Simulation summary

L12 FePt3 by r2SCAN -> zero-point volume expansion 0.30 % of volume, V(300 K) 14.79 Å³/atom, ρ(300 K) 17.99 g/cc, static bulk modulus 249 GPa, bulk modulus (0 K) 246 GPa, bulk modulus (300 K) 238 GPa [experimental value: volume 14.42 Å³/atom (diffraction), density 18.42 g/cm³ (isoferroplatinum, calculated from X-ray cell)]